Task: estimate the r2SCAN, from the optical spectrum result for NiAs-type scandium monotelluride (wavelength: 633, thickness: 10).
Answer: plasma frequency of the conduction electrons 3.13 eV

Q: What does r²SCAN give for Na3Eu(CO3)3 (space group Ama2, #40)?
A: The spin splitting between the valence band edges is 0.36 eV and the spin splitting between the conduction band edges is 3.99 eV.

Q: What does r²SCAN give for RbBiCr4O14 (space group P21/c, #14)?
A: The electron DOS effective mass is 9.7 m₀, the effective density of states for electrons at T = 300 K is 7.6e+20 cm⁻³, the E_CB2 − E_CB1 is 0.00 eV, the hole mass is 12 m₀, the mh* (DOS) is 9.4 m₀ and the VB effective density of states at 300 K is 7.3e+20 cm⁻³.

Task: estimate the rVV10 result for the neutral V_Nb defect (site 3 of 4) in Nb4MoS10 (space group R3m, #160) (45-atom supercell, elemental reference states).
Answer: E_f 5.00 eV

Task: estimate the r²SCAN result for ZrV3S6 (space group P6322).
Answer: V/N 18.1 Å³/atom

Q: What does r2SCAN+SOC give for mobile holes (h⁺) in BeAlB (space group F-43m, #216) (remark: The undoped crystal's own electrons and holes change the coefficient by 10 μV/K or more up to 10²⁰ per cm³ at 300 K, up to 10²⁰ at 600 K and up to 10²⁰ at 900 K, and the second set's often at heavier doping and lower temperature too. Those values hang on the gap, and on giving electrons and holes the same relaxation time. r2SCAN can close a real gap. HSE06 gives these bands a gap of 0.24 eV)?
A: The maximum PF/τ at 300 K is 16 ×10¹⁰ W/(m K² s), the maximum PF/τ at 600 K is 40 ×10¹⁰ W/(m K² s) and the maximum PF/τ at 900 K is 66 ×10¹⁰ W/(m K² s).

Q: What does HSE06 give for a random alloy of Ba1.5Sr0.5CuO3 (space group Immm)?
A: The calculated Eg is 2.63 eV.

Q: What does PET-MAD-S 1.6 (machine-learned potential) give for wurtzite-stannite copper cadmium germanium sulfide (space group Pmn21, #31) ((010) in-plane biaxial strain of +1%, no out-of-plane cell relaxation)?
A: The E_strain is 2.030 meV per atom and the half-trace of the in-plane stress tensor (compression negative) is 1.604 GPa.

Task: estimate the r²SCAN result for Mg7VO8 (space group Fm-3m, #225).
Answer: E_f -2.87 eV/atom

Q: What does r2SCAN+rVV10 give for P63/mmc BN(0001) on Fm-3m Xe(111)?
A: The ideal work of separation is 0.197 J/m^2, the shortest film–substrate distance is 3.94 angstrom and the interfacial dipole is -0.0284 eV.

Q: What does r²SCAN give for TiMoN (space group P4/nmm, #129)?
A: The Bader volume averaged over Ti sites is 8.4 Å^3, the Bader volume averaged over Mo sites is 15.9 Å^3 and the Bader volume averaged over N sites is 11.0 Å^3.

Q: What does r²SCAN give for ZrNb2Mo3 (space group P4/mmm, #123) (with the lattice vectors of TiNb2Mo3)?
A: The electronic DOS in a window of about ±0.2 eV centered on the Fermi energy is 0.903 states/eV per atom, the intraband plasma frequency ωp (isotropic average) is 7.864 eV, the ħω_p,ab is 8.147 eV, the Drude plasma frequency for light polarized along c is 7.264 eV, the (ρλ)_avg over directions is 6.103 10⁻¹⁶ Ω m² and the basal-plane ρλ is 5.732 10⁻¹⁶ Ω m².

Task: estimate the GGA-PBEsol result for Nb3Mo3PtAl (space group R3, #146).
Answer: lowest ω_opt(Γ) (< 0 if imaginary) 106.4 cm^-1

Task: estimate the r²SCAN result for SrCoIn5 (space group P4/mmm, #123) (remark: metallic, and in good metals electrons carry most of the heat).
Answer: B/G ratio 1.57, longitudinal speed of sound 3.65 km/s, shear wave velocity 2.14 km/s, Debye-averaged speed of sound 2.37 km/s, θD 245 K and minimum lattice thermal conductivity κ_min 0.53 W m-1 K-1

Q: What does HSE06 give for NaKInGaF6 (space group F-43m)?
A: The lowest ω_opt(Γ) (< 0 if imaginary) is 33.08 cm^-1.

Task: estimate the r2SCAN with HSE06 band edges result for the In_Cu defect in Cu3In2GaSe6 (space group C2, #5) (Wyckoff position 2b at (0, 0.25, 0.5), most favourable chemical potential limit for the defect) (remark: further charges may be stable).
Answer: defect formation energy with EF halfway between the VBM and CBM 0.51 eV

Task: estimate the HSE06+BSE result for SrGeN2O8 (space group C2/m, #12).
Answer: exciton binding energy (lowest direct state) 0.974 eV and real part of the complex refractive index at 589 nm with excitonic effects 1.901

Task: estimate the r2SCAN+rVV10 result for a-Te0.75Se0.2Ge0.05 (remark: a learned potential made the glass; its conductivities tend to be high).
Answer: Cahill-Pohl lower limit to the thermal conductivity at 300 K 0.22 W m-1 K-1, high-temperature k_min from the Cahill model 0.23 W m-1 K-1, longitudinal sound speed cL 2.13 km/s and transverse sound velocity 1.12 km/s

Q: What does r²SCAN give for Mg2RuSi (space group P63/mmc)?
A: The ε″ (interband, 0.5 eV) is 15, the ε″ (interband, 0.75 eV) is 8.2, the ε″ (interband, 1 eV) is 10, the ε″ (interband, 1.25 eV) is 16, the ε″ (interband, 1.5 eV) is 14 and the ε″ (interband, 2 eV) is 11.

Task: estimate the r²SCAN result for cubic aluminium nitride (space group F-43m, #216) (3 GPa) (remark: without LO-TO splitting).
Answer: ω_max(Γ) 681 cm^-1
Experiment gives AlN (F-43m) a highest zone-centre phonon of 646 cm⁻¹ (film, infrared spectroscopic ellipsometry).

Task: estimate the r²SCAN result for LaRhSn3 (space group I4mm, #107).
Answer: electrical resistivity at 300 K 29.4 micro-ohm cm

Q: What does r²SCAN give for Hf2Zn2In (space group Cmmm, #65)?
A: The Hf-5d N(EF) per eV per Hf atom is 0.72, the Zn-3d N(EF) per eV per Zn atom is 0.016, the In-5s N(EF) per eV per In atom is 0.010 and the In-5p N(EF) per eV per In atom is 0.18.

Task: estimate the r²SCAN result for Y2Mg3 (space group P4/mmm, #123).
Answer: V/N 26.7 Å³/atom

Q: What does r²SCAN give for Ce2Mn3Cu9As7 (space group P-6, #174)?
A: The logarithmic derivative of the magnetic moment with respect to volume is 0.33.